Crystal	Symmetry	Case	measured	Theory	Remark	Result
zirconium titanium zinc carbide (Zr$_{2}$TiZnC)	P4/mmm	-	-	r²SCAN	-	permittivity at 633 nm (ε1) 7.4; permittivity at 633 nm (ε2) 19
Ir3ZnGa2	P4/mmm	-	-	r²SCAN	-	bulk modulus 244 GPa
a-HfSiO (atomic ratio Hf:Si:O = 16.7:16.7:66.7)	-	carbon incorporated on the oxygen site (CO), mean over sites	-	HSE06	this method missed its lab check; a learned potential made the glass	vertical level above valence band (charge +2 to +1) 4.33 eV; vertical level below conduction band (charge +2 to +1) 1.64 eV; vertical level above valence band (charge +1 to +2) 0.80 eV; vertical level below conduction band (charge +1 to +2) 5.14 eV; vertical level above valence band (charge +1 to 0) 4.67 eV; vertical level below conduction band (charge +1 to 0) 1.27 eV
magnesium metagermanate (MgGeO$_{3}$)	P2$_{1}$/m	-	MgGeO3 (Pbca): optical gap = 5.68 eV (polycrystal, 295 K, diffuse reflectance)	GW (G₀W₀@r²SCAN)	-	theoretical band gap 6.33 eV
calcium aluminum arsenide (Ca$_{3}$Al$_{2}$As$_{4}$)	C2/c	lithium incorporated on the calcium sublattice (LiCa), site 8f at 0.12 0.37 0.98	-	HSE06	-	transition level above valence band (0/-1) 0.01 eV; transition level below conduction band (0/-1) 1.72 eV
Fe$_{3}$Co intermetallic	Immm	+3% biaxial strain in the (010) plane	-	GGA-PBEsol	-	volume 11.5 Å³/atom
HgGeF$_{5}$	P$\bar{1}$	-	-	r²SCAN+rVV10	-	electron mass within layers 0.89 m_e; electron density of states mass 1.1 m_e; effective density of conduction states at 300 K 3e+19 per cm³; distance to the next conduction band 2.68 eV; hole mass 4.4 m_e; hole mass within layers 6.0 m_e
cesium calcium magnesium fluoride (Cs$_{4}$CaMg$_{3}$F$_{12}$)	R$\bar{3}$m	-	-	r²SCAN	-	rms displacement at 298 K (F, c) 0.114 Å; rms displacement at 298 K (F, perpendicular to c) 0.118 Å
monoclinic hafnium oxide	-	complex of sulfur incorporated on the oxygen sublattice and indium incorporated on the hafnium sublattice (SO–InHf)	-	PBE0	a level of In_Hf–S_O may be missing	binding energy (positive if they attract) (In_Hf(-1) + S_O(+4) → In_Hf–S_O(+3)) 1.75 eV; binding energy (positive if they attract) (In_Hf(-1) + S_O(+2) → In_Hf–S_O(+1)) 1.01 eV; binding energy (positive if they attract) (In_Hf(-1) + S_O(0) → In_Hf–S_O(-1)) 0.70 eV
C5H12GaN	P21/c	-	-	r²SCAN+rVV10	-	mean Bader charge (N) -1.26 e; mean Bader charge (H) -0.06 e; mean Bader charge (Ga) 1.33 e; mean Bader charge (C) 0.14 e
Dy$_{2}$Ru$_{3}$Ga$_{9}$ intermetallic	Cmcm	-	-	r²SCAN	-	density 9.02 g/cm³; energy above competing phases -7 meV/atom; states at Fermi level 0.43 per eV per atom
rubidium gold neptunium sulfide (RbAuNpS$_{3}$)	Cmcm	-	-	r²SCAN+rVV10	-	nearest neighbours (Au–S) 2.41 Å; nearest neighbours (Np–S) 2.72 Å; nearest neighbours (Rb–S) 3.32 Å
lanthanum oxysulfate (La$_{2}$O$_{2}$(SO$_{4}$))	C2/c	-	band gap = 5.3 eV (monoclinic)	HSE06	-	theoretical least direct gap 6.97 eV; theoretical band gap with spin-orbit coupling 6.81 eV
PdGa(111)/CaZn$_{2}$P$_{2}$(0001)	-	-	-	r²SCAN+rVV10	this method failed a lab check: work of separation	work of separation 1.94 J/m²
iron iridium germanide (Fe$_{6}$IrGe)	P4/mmm	-	-	r²SCAN	-	log moment slope with log volume 0.65; hydrostatic bulk modulus 166 GPa
C24H24N2O8	P-1	-	-	r²SCAN+rVV10	-	elastic constant (C45) -1.3 GPa; elastic constant (C46) -0.8 GPa; elastic constant (C56) -0.4 GPa
palladium silver antimonide (Pd$_{6}$Ag$_{3}$Sb)	P2$_{1}$/m	-	-	r²SCAN	-	bulk modulus 138 GPa
Sc$_{4}$SeS$_{4}$	C2/m	-	-	PET-MAD-S 1.6 (machine-learned potential)	without LO-TO splitting	highest zone-center phonon frequency 331 cm-1
gallium(III) telluride (Ga$_{2}$Te$_{3}$)	Imm2	at 300 K	-	r²SCAN+rVV10	-	frequency below which heat is carried (50%) 39 cm-1; frequency below which heat is carried (90%) 73 cm-1
Y$_{2}$Pd$_{2}$In intermetallic	P4/mbm	-	-	r²SCAN	-	bulk modulus 92 GPa
lead actinium bromide (PbAc$_{2}$Br$_{2}$)	R$\bar{3}$m	-	-	r²SCAN+rVV10	-	electron density of states mass 1.1 m_e; effective density of conduction states at 300 K 3.1e+19 per cm³; distance to the next conduction band 1.60 eV; hole mass 1.4 m_e; hole density of states mass 3.0 m_e; effective density of valence states at 300 K 1.3e+20 per cm³
BaTl$_{4}$ intermetallic	C2/m	-	-	r²SCAN	-	mean Bader charge (Ba) 1.24 e; mean Bader charge (Tl) -0.31 e
gold indium antimonide (Au$_{6}$InSb)	P4/mmm	-	-	r²SCAN	-	resistivity times mean free path along worst axis 16.1 ×10⁻¹⁶ Ω m²
LiCuO	I4/mmm	-	-	r²SCAN	-	mean Bader basin volume (Li) 3.0 Å³; mean Bader basin volume (Cu) 17.3 Å³; mean Bader basin volume (O) 13.4 Å³
Si(001) covered by BaSi, with segregated As	-	-	-	r²SCAN with HSE06 band edges	this method failed its lab check	electron barrier 0.37 eV; hole barrier 0.75 eV
lanthanum gold selenide (LaAuSe$_{2}$)	Pnnm	-	-	MACE-MPA-0 (machine-learned potential)	-	shear modulus (Hill average) 13.25 GPa; Young's modulus (Hill average) 35.88 GPa; Poisson's ratio (Hill average) 0.354; longitudinal speed of sound in a polycrystal 2.872 km/s; transverse speed of sound in a polycrystal 1.365 km/s; elastic Debye temperature 149.1 K
MgZnTe2	I-42d	-	-	HSE06	-	theoretical least direct gap 2.79 eV
BaZnBO$_{3}$F	P$\bar{6}$	p-type carriers	-	HSE06 with spin–orbit coupling	-	Seebeck coefficient at 900 K (doping 1e+18 per cm³) 840 μV/K; Seebeck coefficient at 900 K (doping 1e+19 per cm³) 642 μV/K; Seebeck coefficient at 900 K (doping 1e+20 per cm³) 444 μV/K; Seebeck coefficient at 900 K (doping 1e+21 per cm³) 249 μV/K
PbSnGa$_{2}$Pt$_{2}$Ba$_{2}$Ge$_{2}$	C2	-	-	r²SCAN	-	mean distance from Sn to its 4 nearest neighbours 2.838 Å; mean distance from Pb to its 4 nearest neighbours 2.884 Å
silver chromium oxide (AgCrO$_{4}$)	Cmcm	-	-	r²SCAN	has imaginary modes; may be too low, without LO-TO splitting	highest phonon frequency 887 cm-1
potassium cerium uranium sulfide (KCeUS$_{4}$)	Imma	-	-	HSE06	-	theoretical least direct gap 2.51 eV
francium platinum selenide (FrPt$_{2}$Se$_{3}$)	R$\bar{3}$m	-	-	HSE06	-	theoretical least direct gap 1.78 eV; theoretical band gap with spin-orbit coupling 1.60 eV; theoretical least direct gap with spin-orbit coupling 1.60 eV